Simulation summary

| crystal | symmetry | theory | result | expt. |
|---|---|---|---|---|
| GdCu2In | Fm-3m | PBEsol | lattice constant a 6.575 Å; D_calc 9.329 g/cm^3; ⟨dNN⟩ 2.847 Å | a = 6.664 Å (polycrystal, 298 K, powder X-ray diffraction) |
| Ba3ScU2O9 | Cm | r2SCAN+U shifted to the HSE06 gap | calculated onset energy in excess of the band gap Eg 0.13 eV; direct absorption edge (α = 10 μm⁻¹) 2.96 eV; direct absorption coefficient at 589 nm 0.00 per μm; ideal solar cell efficiency for a 0.5 μm thick absorber with direct absorption only 15.6 % | - |
| Zn2SnCl6 | C2/c | r2SCAN+rVV10 | formation energy relative to the convex hull 38 meV/atom; cohesive energy (E_coh) 2.95 eV atom⁻¹; D_calc 3.23 g/cm^3; energy of formation including the spin-orbit interaction -1.313 eV atom⁻¹ | - |
| Li2MnP2O7 | P21/c | r2SCAN+U shifted to the HSE06 gap | direct absorption edge (α = 1 μm⁻¹) 7.20 eV; calculated onset energy in excess of the band gap Eg 1.45 eV; direct absorption edge (α = 10 μm⁻¹) 8.20 eV; direct absorption coefficient at 589 nm 0.00 per μm; ideal solar cell efficiency for a 0.5 μm thick absorber with direct absorption only 0.0 % | - |